Computed values

PtPdCoFe3 [P2/m] ((2,2) superlattice) was studied in r²SCAN (remark: doubtful: it includes the strain energy of another functional's geometry), where its formation energy equals -0.16 eV/atom. Ag3SbS3 [P212121] was studied in r²SCAN, where its formation energy equals -0.20 eV/atom. Experimentally, Ag3SbS3 (R3c) has a formation enthalpy of -141 kJ/mol (at 298 K, by electromotive force measurements).